tetragonal AgGaGeS4 (I-4), Sb_Ge
functional: r2SCAN with HSE06 band edges
spectral width of the emission at T = 300 K (h⁺ capture, initial q = -1): 0.38 eV

trigonal Mo2S4Se2Ti (P-3m1)
functional: rVV10
heat of formation: -0.84 eV/atom

C6I6 (P21/c)
functional: HSE06+D3
a-axis lattice constant: 8.965 Å
b: 4.471 Å
unit-cell parameter c: 18.01 Å
density: 4.275 g cm⁻³
mean NN distance: 1.746 Å
β (conventional cell): 116.2 deg
observed: a = 8.87, b = 4.29 Å (on the paper's own axes)

trigonal Pt3Se4Te2 (P3m1), -0.8% uniaxial strain along [11-20]
functional: r2SCAN+D3(BJ)
lowest optical phonon frequency at Γ (imaginary shown as negative): 29.78 1/cm

Eu5Ru2O12 (C2/m)
functional: DFT (r2SCAN)
principal component of the electric field gradient at the ruthenium site: -1.81 ×10²¹ V/m²
Ru-site field-gradient asymmetry parameter: 0.94
size of the Ru NMR quadrupolar coupling CQ: 20.1 MHz
highest ν_NQR(Ru): 5.36 MHz

FeCo(110) on V3Sb(110)
functional: r2SCAN+rVV10
separation work: 4.98 J/m²
closest atomic contact across the interface: 2.27 Å
contact potential difference (CPD): 1.17 eV

orthorhombic AsCaSbSrZn (Cmc21)
functional: r2SCAN+rVV10
V/N: 27.6 Å^3/atom

Ti8W3N12 (C2/m)
functional: DFT (r2SCAN)
density: 8.07 g cm⁻³
cohesive energy: 6.64 eV/atom
total density of states (TDOS) at EF: 0.35 per eV per atom